## Y2Al3Si2 [C2/m]
r2SCAN results
axial thermal expansivity (1/a)(da/dT) at 300 K: 13.9 10⁻⁶/K
b-axis CTE at 300 K: 10.3 10⁻⁶/K
α_c(300 K): 12.9 10⁻⁶/K

## Al3CZr5 [P6_3/mcm, hexagonal]
r2SCAN results
axial thermal expansivity (1/a)(da/dT) at 300 K: 4.0 10⁻⁶/K
b-axis CTE at 300 K: 4.0 10⁻⁶/K
α_c(300 K): 12.3 10⁻⁶/K

## Zr3AlC2 MAX phase [P63/mmc]
r2SCAN results
axial thermal expansivity (1/a)(da/dT) at 300 K: 7.4 10⁻⁶/K
b-axis CTE at 300 K: 7.4 10⁻⁶/K
α_c(300 K): 5.8 10⁻⁶/K
observed: linear thermal expansion coefficient 7.6 10⁻⁶/K (polycrystal, in the basal plane, 298 to 673 K, variable-temperature XRD), linear thermal expansion coefficient 9.5 10⁻⁶/K (polycrystal, along c, 298 to 673 K, variable-temperature XRD)